Simulation summary

Bi₄TiHf₃ (Pmmn, no. 59) by r²SCAN+rVV10 => energy of formation -0.23 eV per atom
Gd3Fe5O12 (Ia-3d) by r²SCAN+U => volume 12.2 Å³ per atom [observed: volume 12.12 Å³/atom (diffraction)]
lithium niobate-type TiMgO₃, [112̄0] axis strained uniaxially by +1% by PBEsol => calculated band gap 3.46 eV [observed: unstrained TiMgO3 (geikielite, R-3): band gap 3.7 eV]
Na3In2(PO4)3 (C2/c) by r²SCAN shifted to the HSE06 gap => refractive index at long wavelengths 1.64, electronic permittivity 2.69, refractive index at 589 nm 1.65, birefringence at long wavelengths 0.019, birefringence at 589 nm 0.020, Abbe number 66
WRh5Pt2 (I4/mmm) by r2SCAN => volume 14.3 Å³ per atom
Sn₂LiKBr₆ (R3, no. 146) by r2SCAN => lowest optical phonon at the zone centre (negative if imaginary) 29.36 cm⁻¹, mean electronic relative permittivity 3.833, long-wavelength refractive index (mean over directions) 1.958
Cs2Ac2HfSe6 (C2/m) by r²SCAN+rVV10 => energy above hull 65 meV/atom, cohesive energy 4.83 eV/atom, density 5.54 g/cm³, formation energy with spin-orbit coupling -1.902 eV/atom
BiPd₅Te (P4/mmm, no. 123) by r2SCAN => unscreened plasma energy of free electrons 4.86 eV, least unscreened plasma energy over polarisations 4.26 eV, plasmonic quality −ε1/ε2 at 633 nm 0.40, sunlight absorbed by an opaque piece 40 %, daylight through a 10 nm film 35 %, width of hyperbolic range 0.00 eV
amorphous Hf43Zr35Al22 oxynitride with 6% N by r²SCAN with HSE06's shift (remark: a learned potential made the glass) => calculated Tauc gap 4.39 eV, refractive index at 633 nm 2.096
Ru₀.₃₇₅Zr₀.₆₂₅O₂ (Pbcn, no. 60), randomly mixed alloy by r2SCAN => mean sizes of spin moments in atomic spheres (Ru) 1.08 μB, mean sizes of spin moments in atomic spheres (O) 0.05 μB
Hf2Zr3Rh2 (C2/m) by r2SCAN => unscreened plasma energy of free electrons 3.04 eV, least unscreened plasma energy over polarisations 2.66 eV, lowest plasmon 13.56 eV, plasmonic quality −ε1/ε2 at 633 nm 0.03, sunlight absorbed by an opaque piece 41 %, daylight through a 10 nm film 21 %
Pd₅TiSc₄ (P4/mmm, no. 123) by r2SCAN => plasma frequency 5.25 eV, rms Fermi velocity 4.97 ×10⁵ m/s, resistivity times mean free path 9.70 ×10⁻¹⁶ Ω m², lowest plasma frequency 3.99 eV, highest plasma frequency 5.78 eV, resistivity times mean free path along best axis 8.32 ×10⁻¹⁶ Ω m²
Ta₂La₂BaN₆ (I4/mmm, no. 139), T = 600 K by r2SCAN => cubic forces at classical thermal displacements percent of harmonic 19, four phonon percent of heat carrying phonons scattering 21, tunnelling percent of conductivity 16
RhCr₂RbO₈ (C2/m, no. 12) by r2SCAN => mean Bader basin volume (Rb) 26.1 Å³, mean Bader basin volume (Cr) 7.5 Å³, mean Bader basin volume (Rh) 11.1 Å³, mean Bader basin volume (O) 15.9 Å³
LaCaSi₂ (Cmcm, no. 63) by HSE06 => density of states within about 0.2 eV of the Fermi level 0.400 states/eV per atom
Mg₂SrSb₂ (P3̄m1, no. 164), (101̄2) slab, terminated by a half layer of Sr, with Mg beneath, from the bulk band edges by r²SCAN+rVV10 => surface ionization energy 3.56 eV
AuMn2Zn (I-4m2) by MACE-MPA-0 (machine-learned potential) (remark: not the ground state) => elastic constant C44 54.16 GPa, Poisson's ratio (Hill average) 0.329, longitudinal speed of sound in a polycrystal 3.803 km/s, transverse speed of sound in a polycrystal 1.918 km/s, elastic Debye temperature 260.1 K
Al(100) [Fm3̄m]/NbC(100) [Fm3̄m] stack, coincidence cell 2 by r²SCAN+rVV10 => work of separation 1.66 J/m², shortest distance across 2.02 Å, contact potential 0.567 eV
MoZr₂Si₂ (P4/mbm, no. 127) by r2SCAN => nearest neighbours (Si–Si) 2.42 Å, nearest neighbours (Mo–Si) 2.64 Å, nearest neighbours (Zr–Si) 2.67 Å
BiSn₃In (P2₁/m, no. 11), (010) slab, 8.0 Å thick film by PBEsol+D3(BJ) (remark: doubtful: it includes the strain energy of another functional's geometry) => surface energy 0.83 J/m²
InRa₂O₃Br (P4/nmm, no. 129) by r2SCAN => hole mass (in the ab plane) 0.75 m_e
Ge₁₀Si₃O₂₆ (P4₂/mnm, no. 136) by r2SCAN => volume 9.0 Å³ per atom
GaMgSrGe₂ (I4̄m2, no. 119) by r2SCAN => field gradient Vzz (Ge) -14.3 ×10²¹ V/m², field gradient's asymmetry (Ge) 0.41, quadrupole coupling size (Ge) 67.7 MHz, highest NQR line (Ge) 11.1 MHz
NpC (R3̄m, no. 166) by r2SCAN => magnetisation 1.10 T, spin polarisation at Fermi level 46 % [observed: NpC (Fm-3m): saturation moment per atom 0.7 μB]